Computed values

BrF₄K (No. 140) by HSE06@PBE -> theoretical band gap 5.01 eV
V2O5 (Cmcm) by HSE06 -> theoretical band gap 0.87 eV; vs measured: V2O5 (layered bulk V2O5, Pmmn): optical gap = 2.35 eV (optical measurement from earlier literature)
BGaH₆ (No. 4) by r²SCAN+D4 -> theoretical band gap 5.30 eV
Cs4TcAg3P4 (P-43m) by r2SCAN -> theoretical band gap 0.91 eV
ScAlCO (R-3m) by HSE06 -> theoretical band gap 1.18 eV
InGaPSb (Pmm2) by r²SCAN+rVV10 -> theoretical band gap 0.00 eV
CaCdO₆Si₂ (No. 15) by DD-r²SCANH with spin-orbit coupling -> theoretical band gap 7.25 eV
Zn2SSe (P3m1), -0.5% biaxial strain in the (0001) plane by PBE+D3(BJ) -> theoretical band gap 1.55 eV